First-principles data

Experimentally, Cd2ZnSe3 (alloy, P63mc) at ambient pressure has a thermal conductivity of 2.449 W/(m K) (295 K, photopyroelectric diffusivity and effusivity). PBEsol predicts that Cd₂ZnSe₃ [I-4m2] (under 3 GPa) has a lowest zone-center optical phonon frequency (negative if imaginary) of 34.53 cm-1, a mean κ_lat (T = 300 K) of 3.605 W/(m K), a κ_lat ⊥ c at 300 K of 3.998 W/(m K) and a κ_l,avg (300 K, no isotope scattering) of 3.661 W/(m K). r²SCAN gives Sr₃Ga₂O₆ [I4/mmm] a lowest zone-center optical phonon frequency (negative if imaginary) of 85.74 cm-1, a mean κ_lat (T = 300 K) of 5.619 W/(m K), a κ_lat ⊥ c at 300 K of 6.095 W/(m K), a κ_L,c(300 K) of 4.667 W/(m K) and a κ_l,avg (300 K, no isotope scattering) of 5.631 W/(m K). PBEsol predicts that MgPbSnS₃ [P3m1] has a lowest zone-center optical phonon frequency (negative if imaginary) of 56.43 cm-1. PBEsol gives Rh3Ir [Pm-3m] (+3% uniaxial strain along [001], other dimensions held) a lowest zone-center optical phonon frequency (negative if imaginary) of 141.1 cm-1. r²SCAN predicts that Be₃Hg₂ZnSe₆ [P3m1] (using the Be₃Hg₂ZnS₆ cell parameters) has a lowest zone-center optical phonon frequency (negative if imaginary) of -31.24 cm-1. PET-OMat-S (machine-learned potential) predicts that LaAu4Sb [F-43m] has a lowest zone-center optical phonon frequency (negative if imaginary) of 29.66 cm-1. SevenNet-l3i5 (machine-learned potential) gives In6BiSbTe4 [C2/m] a lowest zone-center optical phonon frequency (negative if imaginary) of -28.67 cm-1. r²SCAN predicts that HfSnGe2O8 [P2/m] has a lowest zone-center optical phonon frequency (negative if imaginary) of 106.0 cm-1, a mean κ_lat (T = 300 K) of 19.55 W/(m K) and a κ_l,avg (300 K, no isotope scattering) of 19.89 W/(m K). BLYP gives TlYTe2 [R3m] a lowest zone-center optical phonon frequency (negative if imaginary) of 33.06 cm-1. PBEsol predicts that CsYTe₂ [R3m] has a lowest zone-center optical phonon frequency (negative if imaginary) of 53.67 cm-1, an average electronic part of the relative permittivity of 6.857 and a zero-frequency electronic refractive index (directional average) of 2.619. HSE06 predicts that Ba₂CoZnN [P4/mmm] has a lowest zone-center optical phonon frequency (negative if imaginary) of 37.96 cm-1. MACE-MPA-0 (machine-learned potential) gives Nb₃TiC₄ [Cmmm] a lowest zone-center optical phonon frequency (negative if imaginary) of 140.6 cm-1.